{"formula": "monoclinic Cu3WO5", "sg": "C2/m", "xc": "r²SCAN+U", "highest magnetic moment on any atom [Bohr magnetons]": 0.52, "μ_0M_s [T]": 0.00, "energy by which FM order is favored over the best competing order [meV per magnetic atom]": -33}
{"formula": "tetragonal Cr2RuSb6", "sg": "I4/mcm", "xc": "r²SCAN+rVV10", "remark": "the magnetic order is undecided", "highest magnetic moment on any atom [Bohr magnetons]": 3.53, "μ_0M_s [T]": 0.44, "modulus of the electron spin polarization P(EF) [%]": 47, "energy by which FM order is favored over the best competing order [meV per magnetic atom]": 1}
{"formula": "triclinic CoSbF6", "sg": "P-1", "xc": "r²SCAN+U+rVV10", "highest magnetic moment on any atom [Bohr magnetons]": 2.65, "μ_0M_s [T]": 0.00, "energy by which FM order is favored over the best competing order [meV per magnetic atom]": -17}
{"formula": "Ho2V2O7", "sg": "Fd-3m", "xc": "r2SCAN", "remark": "4f moments left out", "highest magnetic moment on any atom [Bohr magnetons]": 0.83, "μ_0M_s [T]": 0.19, "energy by which FM order is favored over the best competing order [meV per magnetic atom]": 10}
{"formula": "Fe7Si", "sg": "Pm-3", "xc": "r2SCAN", "highest magnetic moment on any atom [Bohr magnetons]": 2.88, "μ_0M_s [T]": 2.21, "modulus of the electron spin polarization P(EF) [%]": 39, "energy by which FM order is favored over the best competing order [meV per magnetic atom]": 124.9}
{"formula": "rhombohedral BiCrO3", "sg": "R3c", "xc": "r2SCAN", "highest magnetic moment on any atom [Bohr magnetons]": 2.36, "μ_0M_s [T]": 0.00, "energy by which FM order is favored over the best competing order [meV per magnetic atom]": -24, "experimental value": "BiCrO3 (C2/c): saturation moment per atom = 0.01 μB (in a saturating field, approximate weak net moment of antiferromagnet, below 120 K); BiCrO3 (monoclinic distorted perovskite, C2/c): ordered moment = 2.55 μB (powder, for Cr, neutron diffraction)"}
{"formula": "orthorhombic Li4Ca18Ni5Pd9N9", "sg": "Pmmm", "xc": "r2SCAN", "highest magnetic moment on any atom [Bohr magnetons]": 0.67, "μ_0M_s [T]": 0.00, "modulus of the electron spin polarization P(EF) [%]": 1, "energy by which FM order is favored over the best competing order [meV per magnetic atom]": -18}
{"formula": "ZnNiGeO4", "sg": "Pnma", "xc": "HSE06", "highest magnetic moment on any atom [Bohr magnetons]": 1.72, "μ_0M_s [T]": 0.00, "energy by which FM order is favored over the best competing order [meV per magnetic atom]": -13}
{"formula": "monoclinic MnHf2TaN5", "sg": "C2", "xc": "r2SCAN", "highest magnetic moment on any atom [Bohr magnetons]": 3.69, "μ_0M_s [T]": 0.00, "energy by which FM order is favored over the best competing order [meV per magnetic atom]": -152}
{"formula": "tetragonal CoBe3", "sg": "I4/mmm", "xc": "r2SCAN", "highest magnetic moment on any atom [Bohr magnetons]": 1.07, "μ_0M_s [T]": 0.35, "modulus of the electron spin polarization P(EF) [%]": 99, "energy by which FM order is favored over the best competing order [meV per magnetic atom]": 14}
{"formula": "cubic Cu3Ti3O8", "sg": "P4332", "xc": "r2SCAN", "remark": "the magnetic order is undecided", "highest magnetic moment on any atom [Bohr magnetons]": 0.48, "μ_0M_s [T]": 0.00}
{"formula": "TiCoBe2", "sg": "I4/mmm", "xc": "r2SCAN", "highest magnetic moment on any atom [Bohr magnetons]": 1.07, "μ_0M_s [T]": 0.00, "modulus of the electron spin polarization P(EF) [%]": 0.00, "energy by which FM order is favored over the best competing order [meV per magnetic atom]": -36.7}